First-principles data

formula, space group, case, functional, result, measured
chalcopyrite ZnGeP2, -, (001) in-plane biaxial strain of +2.4%, r2SCAN meta-GGA, volume 20.4 Å³ per atom, unstrained ZnGeP2 (I-42d): volume 20.05 Å³/atom (diffraction)
NiTe (nickel telluride), P4/nmm, -, r²SCAN+rVV10, net moment 0.00 μB per atom, -
Fe6NiGe (iron nickel germanide), C2/m, -, r2SCAN meta-GGA, states at the Fermi level 0.74 per eV per atom, -
RhIr3Si2 (rhodium iridium silicide), Pmc21, -, r2SCAN meta-GGA, shear modulus 108 GPa; Young's modulus 288 GPa; Poisson ratio 0.33; density 15.2 g/cm³; hydrostatic bulk modulus 284 GPa; universal anisotropy index 0.58, -